{"formula": "C12H20N2OSi", "sg": "P21", "xc": "r2SCAN+rVV10", "average volume per atom [Å³ per atom]": 8.1}
{"formula": "TiAgAuIn", "sg": "I-4m2", "xc": "DFT-r2SCAN", "average volume per atom [Å³ per atom]": 18.1}
{"formula": "TiCoGa2", "sg": "Cmcm", "xc": "DFT-PBEsol", "average volume per atom [Å³ per atom]": 13.8}
{"formula": "NaCuSbTe3", "sg": "P21/m, monoclinic", "xc": "r2SCAN+rVV10", "average volume per atom [Å³ per atom]": 28.8}
{"formula": "Cu2AlInSe4", "sg": "I-4, tetragonal", "xc": "PET-OMAD-S (machine-learned potential)", "average volume per atom [Å³ per atom]": 22.7}
{"formula": "delafossite ScCuO2", "sg": "R-3m", "case": "+1.5% biaxial strain in the (11-20) plane", "xc": "DFT-HSE06", "average volume per atom [Å³ per atom]": 13.1, "measured": "unstrained ScCuO2 (R-3m): volume = 12.75 Å³/atom (diffraction)"}
{"formula": "La4Ir2I3", "sg": "P-3m1, trigonal", "xc": "vdW-DF3-opt2", "average volume per atom [Å³ per atom]": 32.8}
{"formula": "Sn2Pb3Se2Te3", "sg": "R3m, rhombohedral", "case": "uniaxially strained by -0.8% along [1-100]", "xc": "DFT-HSE06", "average volume per atom [Å³ per atom]": 31.4}
{"formula": "Ni5O8", "sg": "C2/m, monoclinic", "xc": "DFT-PBEsol", "remark": "not the ground state; doubtful", "average volume per atom [Å³ per atom]": 9.2}
{"formula": "Ra4ZrTi2SnO12", "sg": "R3m, rhombohedral", "xc": "DFT-HSE06", "average volume per atom [Å³ per atom]": 14.0}
{"formula": "C20H22Ag2F12O4S4", "sg": "P-1", "xc": "r2SCAN+rVV10", "average volume per atom [Å³ per atom]": 10.8}
{"formula": "Ta8CoSi3", "sg": "P422, tetragonal", "xc": "SevenNet-l3i5 (machine-learned potential)", "average volume per atom [Å³ per atom]": 16.2}
{"formula": "Ta5W", "sg": "P4/mmm, tetragonal", "xc": "DFT-r2SCAN", "average volume per atom [Å³ per atom]": 17.6}
{"formula": "K2NaTlZn6O8", "sg": "P1, triclinic", "xc": "DFT-r2SCAN", "average volume per atom [Å³ per atom]": 14.3}
{"formula": "Co2Ni3Pt", "sg": "R-3m", "xc": "DFT-r2SCAN", "average volume per atom [Å³ per atom]": 11.5}
{"formula": "Mg2ZnTe3", "sg": "Cmc21", "xc": "r2SCAN+rVV10", "average volume per atom [Å³ per atom]": 31.6}
{"formula": "SrCa2Zn2P4", "sg": "C2/m, monoclinic", "xc": "DFT-HSE06", "average volume per atom [Å³ per atom]": 21.4}
{"formula": "Ta4Cu", "sg": "I4/m, tetragonal", "xc": "PET-OMat-S (machine-learned potential)", "average volume per atom [Å³ per atom]": 17.2}
{"formula": "ordered AlP0.5Sb0.5", "sg": "Pmc21, orthorhombic", "xc": "PET-OMAD-S (machine-learned potential)", "average volume per atom [Å³ per atom]": 24.4}
{"formula": "Cs3NbOS3", "sg": "R3m, rhombohedral", "xc": "r2SCAN+rVV10", "average volume per atom [Å³ per atom]": 32.6}
{"formula": "TiPdCu2", "sg": "Pmmn", "xc": "DFT-r2SCAN", "average volume per atom [Å³ per atom]": 13.4}
{"formula": "Cd2ZnGaSi2As5S", "sg": "P1", "xc": "HSEsol", "average volume per atom [Å³ per atom]": 22.6}
{"formula": "Li7PtO6", "sg": "R3, rhombohedral", "xc": "DFT-r2SCAN", "average volume per atom [Å³ per atom]": 8.9}
{"formula": "Y2NpO6", "sg": "Immm", "xc": "r2SCAN+rVV10", "average volume per atom [Å³ per atom]": 12.3}
{"formula": "Cu4Ni", "sg": "I4/m, tetragonal", "xc": "HSE12s", "average volume per atom [Å³ per atom]": 11.7}
{"formula": "MgRhTl", "sg": "Cmcm", "xc": "DFT-r2SCAN", "average volume per atom [Å³ per atom]": 20.5}
{"formula": "Mg3Zn4S5Se2", "sg": "R3m, rhombohedral", "xc": "DFT-r2SCAN", "average volume per atom [Å³ per atom]": 21.8}
{"formula": "ZnGaAsS", "sg": "R3m, rhombohedral", "case": "biaxial ε∥ = +0.8%, (0001) plane", "xc": "PET-MAD-S 1.6 (machine-learned potential)", "average volume per atom [Å³ per atom]": 21.6}
{"formula": "WC-type vanadium nitride", "sg": "P-6m2, hexagonal", "xc": "DFT-r2SCAN", "average volume per atom [Å³ per atom]": 8.5, "measured": "VN (Fm-3m): volume = 8.79 Å³/atom (diffraction)"}
{"formula": "Pb2Hg5SeTe6", "sg": "R3m", "xc": "DFT-PBEsol", "average volume per atom [Å³ per atom]": 28.1}
{"formula": "Am5V2O12", "sg": "C2/m, monoclinic", "xc": "r2SCAN+U", "average volume per atom [Å³ per atom]": 13.7}
{"formula": "CuAsTe", "sg": "Pnma", "xc": "DFT-r2SCAN", "average volume per atom [Å³ per atom]": 24.7}